Simulation summary

## Hf2N2S (space group Immm)
HSE06 hybrid DFT results
theoretical direct gap Eg^dir: 3.20 eV
theoretical band gap in the presence of spin-orbit coupling: 3.20 eV
theoretical lowest direct bandgap including spin-orbit interaction: 3.20 eV

## Bi4Ta2O11 (space group #2)
HSE06 hybrid DFT results
theoretical direct gap Eg^dir: 4.08 eV
theoretical band gap in the presence of spin-orbit coupling: 3.65 eV
theoretical lowest direct bandgap including spin-orbit interaction: 3.69 eV

## chalcopyrite CdSnP2, based on the r²SCAN-rVV10 crystal structure
r2SCAN with spin-orbit coupling results
theoretical direct gap Eg^dir: 0.83 eV
measured: band gap = 1.16 eV (300 K, reflectance spectra)

## Ca4HfN4 (space group #2)
HSE06 hybrid DFT results
theoretical direct gap Eg^dir: 2.28 eV

## Ra2NiF6 (space group #139)
HSE06 hybrid DFT results
theoretical direct gap Eg^dir: 6.19 eV
theoretical band gap in the presence of spin-orbit coupling: 6.09 eV

## Sr5(AsO4)3Cl (space group #176)
r2SCAN meta-GGA results
theoretical direct gap Eg^dir: 4.93 eV

## Pb2NbO2(SeO3)2Cl (space group #4), single point on the r2SCAN geometry
HSE06 with spin-orbit coupling results
theoretical direct gap Eg^dir: 3.76 eV

## BaMg2S3 (space group #71)
GW (G0W0@r2SCAN) results
theoretical direct gap Eg^dir: 4.13 eV
QP renormalization factor Z_VBM: 0.78
CBM quasiparticle weight Z: 0.83
theoretical band gap in the presence of spin-orbit coupling: 3.79 eV
theoretical lowest direct bandgap including spin-orbit interaction: 4.13 eV

## orthorhombic InVO4
r2SCAN0 results
theoretical direct gap Eg^dir: 6.01 eV

## Cu2HgSnTe3S (space group Cm)
HSE06 hybrid DFT results
theoretical direct gap Eg^dir: 0.43 eV
theoretical band gap in the presence of spin-orbit coupling: 0.23 eV

## C11H6N2O (space group #14)
HSE06 hybrid DFT results
theoretical direct gap Eg^dir: 3.79 eV
theoretical band gap in the presence of spin-orbit coupling: 3.79 eV

## Na4Mn5O12 (space group #5)
HSE06 hybrid DFT results
theoretical direct gap Eg^dir: 3.13 eV

## LiBaSbCl6 (space group #149)
HSE06 hybrid DFT results
theoretical direct gap Eg^dir: 4.18 eV
theoretical band gap in the presence of spin-orbit coupling: 3.83 eV
theoretical lowest direct bandgap including spin-orbit interaction: 3.88 eV

## LuYN2 (space group R-3m)
HSE06 hybrid DFT results
theoretical direct gap Eg^dir: 1.57 eV

## SrLu2O4 (space group Pnma)
HSE06 hybrid DFT results
theoretical direct gap Eg^dir: 5.30 eV
theoretical band gap in the presence of spin-orbit coupling: 5.28 eV

## Ga2AlN3 (space group #44)
HSE06 hybrid DFT results
theoretical direct gap Eg^dir: 3.81 eV
theoretical band gap in the presence of spin-orbit coupling: 3.81 eV
measured: Ga2AlN3 (alloy, P63mc): band gap = 4.09 eV (film, photoluminescence peak)